According to r2SCAN, YGa₂Ge₂ (I4/mmm, no. 139) has a (ρλ)_c of 40.15 10⁻¹⁶ Ω m².

Experiment gives MnPd3 (I4/mmm) an ordered moment of 4 μB (powder, for Mn, neutron diffraction). At the r2SCAN level, L12 MnPd₃ shows a largest on-site spin moment (sphere-integrated) of 4.18 μ_B.

According to HSE06, BaMnGa2Ge (P4/mmm) has a softest optical mode frequency at q = 0 (negative if unstable) of 108.2 cm^-1.

At the EV93 level, Rb₃TaS₂Se₂ (Fmm2, no. 42) shows a CBM effective mass of 1.15 m_0.